DFT results

With DFT-r2SCAN, we obtain for YIr3B2 in P6/mmm (remark: without LO-TO splitting) a top zone-centre optical mode of 637 cm⁻¹.
Calculations on Mg2HgZn2Se5 in I-4m2 with PET-MAD-S 1.6 (machine-learned potential) (remark: without LO-TO splitting) yield a top zone-centre optical mode of 334 cm⁻¹.
Calculations on hcp zinc metal with DFT-r2SCAN (remark: without LO-TO splitting) yield a top zone-centre optical mode of 152 cm⁻¹. In experiments on it, the highest zone-centre phonon is 4.57 THz (hcp, 80 K, Γ3+ mode).
With r2SCAN+U, we obtain for Sr4Mn3Ge3O15 in P63/m (remark: has imaginary modes; without LO-TO splitting) a top zone-centre optical mode of 782 cm⁻¹.
Calculations on Mg2Hg3S4Se in Imm2 with PET-OMAD-S (machine-learned potential) (remark: without LO-TO splitting) yield a top zone-centre optical mode of 348 cm⁻¹.
Calculations on boron nitride (BN) in Fmm2 (sheared by +1.8% between the [001] and [010] axes) with GFN1-xTB (tight binding) (remark: without LO-TO splitting) yield a top zone-centre optical mode of 1255 cm⁻¹. When unstrained BN (hexagonal, AA' stacking, P63/mmc) is measured, the highest zone-centre phonon is 1367 cm⁻¹ (infrared spectroscopy).
Calculations on MgNb2O5 in Cmcm with DFT-PBEsol (remark: without LO-TO splitting) yield a top zone-centre optical mode of 736 cm⁻¹.
Calculations on Y2Se2S in Immm with r2SCAN+rVV10 (remark: without LO-TO splitting) yield a top zone-centre optical mode of 272 cm⁻¹.